Computed values

Formula  Symmetry  Case  Functional  Result  measured
Br2La2Pb  P-3m1  (0001) slab  r²SCAN  r2SCAN molecular adsorption energy of NH3 -0.56 eV  -
AuCSc3  I4/mcm  -  r²SCAN  real permittivity ε′ at 633 nm 8.8; imaginary part of the relative permittivity at 633 nm 11  -
InF3  R-3c  (01-15) surface, ending in half a plane of In over F, from the bulk band edges  r²SCAN  surface ionization energy 11.3 eV  -
AsMnRh  P-62m  -  r²SCAN  G 52.4 GPa; Young's modulus E 140 GPa; Poisson's ratio σ 0.34; density 8.58 g/cc; bulk modulus under hydrostatic loading 146 GPa; universal anisotropic index 0.03  bulk modulus 117.2 GPa (high-pressure X-ray diffraction)
Nb5Ta  Cmmm  -  r²SCAN  K_0 179 GPa  -
Ba5P4  Pnma  (010) slab, terminated by P over 2 Ba, from the bulk band edges  r²SCAN+rVV10  surface ionization energy 4.2 eV  -
Fe2P-type BaCl2  -  -  r²SCAN+rVV10  K_0 40 GPa  BaCl2 (Pnma): bulk modulus 47.2 GPa
La5Si3O  I4/mcm  -  r²SCAN  DOS at the Fermi level 0.68 per eV per atom  -